{"compound": "LaCoSi2", "space_group": "Cmcm, no. 63", "method": "r2SCAN meta-GGA", "elastic shear modulus [GPa]": 62, "Young modulus [GPa]": 155}
{"compound": "C5H5ON3", "space_group": "P-1, no. 2", "method": "r2SCAN+rVV10", "elastic shear modulus [GPa]": 8.5, "Young modulus [GPa]": 21.7, "ν": 0.29, "density [g/cm³]": 1.59, "K [GPa]": 14.7, "A_U": 8.4}
{"compound": "GaAl3O6", "space_group": "P-1", "method": "r2SCAN+rVV10", "elastic shear modulus [GPa]": 104, "Young modulus [GPa]": 267}
{"compound": "CoNi7Cu4", "space_group": "P-3m1", "method": "r2SCAN meta-GGA", "elastic shear modulus [GPa]": 85.0, "Young modulus [GPa]": 223, "ν": 0.31, "density [g/cm³]": 9.28, "K [GPa]": 197, "A_U": 1.3}
{"compound": "TaNb2Sn", "space_group": "Ama2", "method": "r2SCAN meta-GGA", "elastic shear modulus [GPa]": 37.5, "Young modulus [GPa]": 105, "ν": 0.40, "density [g/cm³]": 10.8, "K [GPa]": 178, "A_U": 1.9}
{"compound": "LaMoN3", "space_group": "C2/c, no. 15", "method": "r2SCAN meta-GGA", "elastic shear modulus [GPa]": 38.1, "Young modulus [GPa]": 100, "ν": 0.32, "density [g/cm³]": 5.63, "K [GPa]": 83.0, "A_U": 1.7}
{"compound": "NbCu4Si2", "space_group": "P42/mnm, no. 136", "method": "r2SCAN meta-GGA", "elastic shear modulus [GPa]": 76, "Young modulus [GPa]": 199}
{"compound": "Ni3InGeS2", "space_group": "R-3m, no. 166", "method": "r2SCAN meta-GGA", "elastic shear modulus [GPa]": 45, "Young modulus [GPa]": 116}
{"compound": "La14ScAl", "space_group": "P4/mmm, no. 123", "method": "r2SCAN meta-GGA", "elastic shear modulus [GPa]": 17.3, "Young modulus [GPa]": 42.9, "ν": 0.24, "density [g/cm³]": 6.07, "K [GPa]": 27.1, "A_U": 0.63}
{"compound": "Ni8Ge", "space_group": "I4/mmm, no. 139", "method": "r2SCAN meta-GGA", "elastic shear modulus [GPa]": 90.3, "Young modulus [GPa]": 237, "ν": 0.31, "density [g/cm³]": 9.29, "K [GPa]": 211, "A_U": 0.91}
{"compound": "SrCeN2", "space_group": "R-3m, no. 166", "method": "r2SCAN+rVV10", "elastic shear modulus [GPa]": 66, "Young modulus [GPa]": 169}
{"compound": "Ca2Pd3AgSb4", "space_group": "P-4m2", "method": "r2SCAN meta-GGA", "elastic shear modulus [GPa]": 16.1, "Young modulus [GPa]": 45.2, "ν": 0.41, "density [g/cm³]": 7.15, "K [GPa]": 78.6, "A_U": 0.21}
{"compound": "NaZr3Nb6N6S6", "space_group": "P-31m", "method": "DFT (PBEsol)", "elastic shear modulus [GPa]": 45, "Young modulus [GPa]": 114}
{"compound": "TaWSe4", "space_group": "Pm, no. 6", "experiment": "W0.50Ta0.50Se2 (alloy, CdCl2 type, R-3m): density 8.999 g/cm³ (powder, X-ray density)", "method": "r2SCAN+rVV10", "elastic shear modulus [GPa]": 34.8, "Young modulus [GPa]": 84.7, "ν": 0.22, "density [g/cm³]": 8.84, "K [GPa]": 38.9, "A_U": 4.4}
{"compound": "Mn4As3", "space_group": "C2/m, no. 12", "method": "r2SCAN meta-GGA", "elastic shear modulus [GPa]": 37.7, "Young modulus [GPa]": 94.8, "ν": 0.26, "density [g/cm³]": 6.16, "K [GPa]": 65.2, "A_U": 0.21}
{"compound": "Sr5Ge2As", "space_group": "I4/mcm", "method": "r2SCAN meta-GGA", "elastic shear modulus [GPa]": 25.6, "Young modulus [GPa]": 61.9, "ν": 0.21, "density [g/cm³]": 4.28, "K [GPa]": 34.7, "A_U": 0.23}
{"compound": "CrUO4", "space_group": "Pbcn", "method": "r2SCAN+U", "elastic shear modulus [GPa]": 73.6, "Young modulus [GPa]": 196, "ν": 0.33, "density [g/cm³]": 8.00, "K [GPa]": 194, "A_U": 0.32}
{"compound": "Sr3Rh(CN)3", "space_group": "P63/m, no. 176", "method": "r2SCAN meta-GGA", "elastic shear modulus [GPa]": 23, "Young modulus [GPa]": 61}
{"compound": "Y4Sb3Se", "space_group": "Cmmm, no. 65", "method": "r2SCAN+rVV10", "elastic shear modulus [GPa]": 44.0, "Young modulus [GPa]": 109, "ν": 0.24, "density [g/cm³]": 5.90, "K [GPa]": 69.4, "A_U": 0.99}
{"compound": "SrPd3P2", "space_group": "C2/m", "method": "r2SCAN meta-GGA", "elastic shear modulus [GPa]": 46, "Young modulus [GPa]": 123}
{"compound": "Bi4O3(BO3)2", "space_group": "P21/c, no. 14", "method": "r2SCAN meta-GGA", "elastic shear modulus [GPa]": 35, "Young modulus [GPa]": 92}
{"compound": "La3Cu2Si3", "space_group": "Cmcm", "method": "r2SCAN meta-GGA", "elastic shear modulus [GPa]": 37.9, "Young modulus [GPa]": 97.2, "ν": 0.28, "density [g/cm³]": 5.78, "K [GPa]": 74.2, "A_U": 0.12}
{"compound": "arsenic(III) oxide (As2O3)", "space_group": "P21, no. 4", "experiment": "As2O3 (amorphous): shear modulus 4.5 GPa, Young's modulus 11.9 GPa, Poisson's ratio 0.32, bulk modulus 10.9 GPa; As2O3 (phase not stated): density 3.865 g/cm³ (289 K, specific gravity 60/60 F)", "method": "r2SCAN+rVV10", "elastic shear modulus [GPa]": 13.8, "Young modulus [GPa]": 33.8, "ν": 0.22, "density [g/cm³]": 4.12, "K [GPa]": 17.2, "A_U": 1.9}
{"compound": "dolomite calcium magnesium carbonate", "experiment": "shear modulus 45 GPa (dolomite, isotropic polycrystal average), Young's modulus 116.6 GPa (dolomite), Poisson's ratio 0.295 (dolomite), density 2.85 g/cm³ (dolomite, specific gravity), bulk modulus 94.9 GPa (dolomite, ordered, single crystal, ultrasonic)", "method": "r2SCAN meta-GGA", "elastic shear modulus [GPa]": 47.7, "Young modulus [GPa]": 123, "ν": 0.29, "density [g/cm³]": 2.88, "K [GPa]": 94.6, "A_U": 1.6}
{"compound": "Sr2VCl6", "space_group": "P21/c", "method": "r2SCAN+U", "elastic shear modulus [GPa]": 14, "Young modulus [GPa]": 37}
{"compound": "Mg4RhIrGe2", "space_group": "P-6m2, no. 187", "method": "r2SCAN meta-GGA", "elastic shear modulus [GPa]": 60.6, "Young modulus [GPa]": 152, "ν": 0.26, "density [g/cm³]": 6.45, "K [GPa]": 97.3, "A_U": 0.28}
{"compound": "BaIn2CrF8", "space_group": "P-1, no. 2", "method": "r2SCAN+U", "elastic shear modulus [GPa]": 16.1, "Young modulus [GPa]": 42.7, "ν": 0.33, "density [g/cm³]": 4.88, "K [GPa]": 33.7, "A_U": 5.6}
{"compound": "BaNbRhAs2", "space_group": "I-4m2, no. 119", "method": "r2SCAN meta-GGA", "elastic shear modulus [GPa]": 21.0, "Young modulus [GPa]": 57.6, "ν": 0.37, "density [g/cm³]": 7.03, "K [GPa]": 74.9, "A_U": 0.36}
{"compound": "Cu4TiS4", "space_group": "I-42m, no. 121", "method": "r2SCAN meta-GGA", "elastic shear modulus [GPa]": 40, "Young modulus [GPa]": 103}
{"compound": "La3YGe2", "space_group": "Immm, no. 71", "method": "r2SCAN meta-GGA", "elastic shear modulus [GPa]": 30.3, "Young modulus [GPa]": 76.7, "ν": 0.26, "density [g/cm³]": 6.08, "K [GPa]": 53.6, "A_U": 0.24}
{"compound": "scandium monosilicide (ScSi)", "space_group": "Cmcm, no. 63", "experiment": "ScSi (CrB type, Cmcm): density 3.36 g/cm³", "method": "r2SCAN meta-GGA", "elastic shear modulus [GPa]": 74.2, "Young modulus [GPa]": 180, "ν": 0.21, "density [g/cm³]": 3.35, "K [GPa]": 104, "A_U": 0.26}
{"compound": "copper(III) fluoride (CuF3)", "space_group": "R-3c, no. 167", "method": "r2SCAN meta-GGA", "elastic shear modulus [GPa]": 47, "Young modulus [GPa]": 107}